Table 3. Ionization energy of some elements
Element	IE (eV)
silver	7.58
cadmium	8.99
indium	5.79
tin	7.34
antimony	8.61
tellurium	9.01